{"compound": "Fe₆GaGe₂", "space_group": "P6̄2m, No. 189", "method": "DFT (PBEsol)", "density [g/cc]": 8.560, "average nearest-neighbour interatomic distance [Å]": 2.430, "lattice parameter a [Å]": 6.774, "c-axis lattice parameter [Å]": 2.685, "average distance from the Ga site to its 9 nearest neighbors [Å]": 2.454}
{"compound": "germanium-arsenic-selenium glass (45 at.% Ge, 17 at.% As and 38 at.% Se)", "method": "r2SCAN+rVV10", "remark": "a learned potential made the glass", "density [g/cc]": 4.80}
{"compound": "cesium hexafluoroosmate(V)", "space_group": "R3̄m, No. 166", "method": "hybrid DFT (HSE06)", "density [g/cc]": 4.575, "average nearest-neighbour interatomic distance [Å]": 2.045, "lattice parameter a [Å]": 8.153, "c-axis lattice parameter [Å]": 8.268, "average distance from the Os site to its 6 nearest neighbors [Å]": 1.880}
{"compound": "Os₄Al₃Si", "space_group": "P4/mmm, No. 123", "method": "DFT (PBEsol)", "density [g/cc]": 13.71, "average nearest-neighbour interatomic distance [Å]": 2.554, "lattice parameter a [Å]": 2.969, "c-axis lattice parameter [Å]": 11.96, "avg. 1NN shell distance (Os site) [Å]": 2.681}
{"compound": "YCoC₂", "space_group": "Amm2, No. 38", "method": "DFT (r2SCAN)", "density [g/cc]": 5.980, "average nearest-neighbour interatomic distance [Å]": 1.827, "lattice parameter a [Å]": 3.582, "b [Å]": 4.473, "c-axis lattice parameter [Å]": 5.957, "average distance from the Co site to its 4 nearest neighbors [Å]": 1.943, "experimental value": "a = 3.54, b = 4.52, c = 6.03 Å (on the paper's own axes)"}
{"compound": "amorphous Sn56Zn23Si21 oxide", "method": "r2SCAN+rVV10", "remark": "a learned potential made the glass", "density [g/cc]": 5.493, "modulus of elasticity in tension [GPa]": 103.372, "average coordination number of the cations": 5.056, "bond length averaged over all bonds [Å]": 1.974, "per-atom formation energy [eV atom⁻¹]": -1.959}
{"compound": "Si₃₄.₃Y₅.₆O₂₆.₅N₃₃.₇ glass", "method": "r2SCAN+rVV10", "remark": "a learned potential made the glass", "density [g/cc]": 3.201, "modulus of elasticity in tension [GPa]": 159.411, "average coordination number of the cations": 4.332, "bond length averaged over all bonds [Å]": 1.842, "per-atom formation energy [eV atom⁻¹]": -1.943}
{"compound": "SrAl₂S₂Se₂", "space_group": "Cccm, No. 66", "method": "hybrid DFT (HSE06)", "density [g/cc]": 3.387, "average nearest-neighbour interatomic distance [Å]": 2.430, "lattice parameter a [Å]": 6.092, "b [Å]": 10.78, "c-axis lattice parameter [Å]": 10.86, "average distance d_avg from Sr to the 8 nearest atoms [Å]": 3.217}
{"compound": "Ba₂GaNbO₆", "space_group": "Fm3̄m, No. 225", "method": "hybrid DFT (HSE06)", "density [g/cc]": 6.812, "average nearest-neighbour interatomic distance [Å]": 2.165, "lattice parameter a [Å]": 8.041, "average distance from the Ba site to its 12 nearest neighbors [Å]": 2.843}
{"compound": "SrMo₂O₇", "space_group": "P1̄, No. 2", "method": "DFT (r2SCAN)", "density [g/cc]": 4.60, "signed distance to the hull of all other phases (positive above) [meV per atom]": 22, "cohesion energy [eV atom⁻¹]": 5.76}
{"compound": "C₁₂H₁₂O₄", "space_group": "C2/m, No. 12", "method": "r2SCAN+rVV10", "density [g/cc]": 1.52}
{"compound": "amorphous Ti48Lu40Zr12 oxide", "method": "r2SCAN+rVV10", "remark": "a learned potential made the glass", "density [g/cc]": 6.42}